[lab-measured] EuTiO3 (cubic perovskite, Pm-3m, Z = 1): cell volume V = 59.55 Å³, or 11.91 Å³ per atom
[lab-measured] KAl3(SO4)2(OH)6 (alunite, R-3m, hexagonal axes, 78 atoms per cell): cell volume V = 731.6 Å³, or 9.38 Å³ per atom
[lab-measured] Sb2Pt (Pa-3, 12 atoms per cell, diffraction): cell volume V = 267.2 Å³, or 22.27 Å³ per atom
[lab-measured] Pb (Fm-3m, 4 atoms per cell): cell volume V = 120.6 Å³, or 30.14 Å³ per atom
[lab-measured] ZrRh (CsCl-type, Pm-3m, Z = 1, high-temperature form): cell volume V = 34.49 Å³, or 17.24 Å³ per atom
[lab-measured] C3H10O4N2Cl2 (P-1, 42 atoms per cell, 100 K, diffraction): cell volume V = 409.7 Å³, or 9.76 Å³ per atom
[lab-measured] SiH20C24 (P-421c, 90 atoms per cell, 293 K, diffraction): cell volume V = 925.8 Å³, or 10.29 Å³ per atom
[lab-measured] YbVO4 (tetragonal, I41/amd, Z = 4): cell volume V = 308.9 Å³, or 12.87 Å³ per atom
[lab-measured] BaTiO3 (cubic, Pm-3m, 5 atoms per cell, above 120 C): cell volume V = 64.48 Å³, or 12.90 Å³ per atom
[lab-measured] Mn2CdO4 (hausmannite type, I41/amd, Z = 4): cell volume V = 333.2 Å³, or 11.90 Å³ per atom
[lab-measured] W2Zr (C15, Fd-3m, 24 atoms per cell): cell volume V = 442.6 Å³, or 18.44 Å³ per atom
[lab-measured] LiCu2BP2H2O10 (P212121, Z = 4, 296 K, diffraction): cell volume V = 737.2 Å³, or 10.24 Å³ per atom
[lab-measured] VRu (Pm-3m, Z = 1, polycrystal, X-ray diffraction): cell volume V = 27.08 Å³, or 13.54 Å³ per atom
[lab-measured] SiIr (Pnma, 8 atoms per cell, diffraction): cell volume V = 112 Å³, or 13.99 Å³ per atom
[lab-measured] MgCr2O4 (spinel, Fd-3m, 56 atoms per cell): cell volume V = 569.7 Å³, or 10.17 Å³ per atom
[lab-measured] LiAlO2 (gamma, tetragonal, P41212, 16 atoms per cell, 345 K, powder neutron diffraction): cell volume V = 166.9 Å³, or 10.43 Å³ per atom
[lab-measured] H7C2SBrN4 (P-1, Z = 2, 295 K, diffraction): cell volume V = 344.2 Å³, or 11.47 Å³ per atom
[lab-measured] Cu3SbSe4 (I-42m, 16 atoms per cell, polycrystal, XRD): cell volume V = 360.4 Å³, or 22.53 Å³ per atom
[lab-measured] Sr2Zn2MnAs2O2 (I4/mmm, Z = 2, powder X-ray diffraction): cell volume V = 318.5 Å³, or 17.69 Å³ per atom
[lab-measured] LiUBO5 (P21/c, 32 atoms per cell, diffraction): cell volume V = 402.5 Å³, or 12.58 Å³ per atom
[lab-measured] UBrN (P4/nmm, Z = 2): cell volume V = 123.7 Å³, or 20.61 Å³ per atom
[lab-measured] C5H3OS (P21/c, 40 atoms per cell, 173 K, diffraction): cell volume V = 471.3 Å³, or 11.78 Å³ per atom
[lab-measured] Ti3Sb (Pm-3n, 8 atoms per cell, polycrystal, 295 K, powder XRD): cell volume V = 142.1 Å³, or 17.76 Å³ per atom
[lab-measured] ErH5C4SN2O7 (P21/c, Z = 4, 293 K, diffraction): cell volume V = 823.9 Å³, or 10.30 Å³ per atom
[lab-measured] CaSiO3 (P21/c, 60 atoms per cell, diffraction): cell volume V = 793.5 Å³, or 13.22 Å³ per atom
[lab-measured] Ga4GePb4S12 (P-421c, 42 atoms per cell, 293 K, diffraction): cell volume V = 984.1 Å³, or 23.43 Å³ per atom
[lab-measured] NiFe3N (cubic antiperovskite, Pm-3m, Z = 1): cell volume V = 54.44 Å³, or 10.89 Å³ per atom
[lab-measured] Sc (hcp, P63/mmc, 2 atoms per cell): cell volume V = 49.95 Å³, or 24.98 Å³ per atom
[lab-measured] CrAsRh (P-62m, 9 atoms per cell, diffraction): cell volume V = 131.2 Å³, or 14.58 Å³ per atom
[lab-measured] Th2Au (CuAl2 type, I4/mcm, Z = 4): cell volume V = 327.6 Å³, or 27.30 Å³ per atom
[lab-measured] KCoH3C3O6 (P6322, 28 atoms per cell, 180 K, diffraction): cell volume V = 357.6 Å³, or 12.77 Å³ per atom
[lab-measured] SiOs (P213, 8 atoms per cell, experimental value quoted from Göransson et al.): cell volume V = 105.6 Å³, or 13.20 Å³ per atom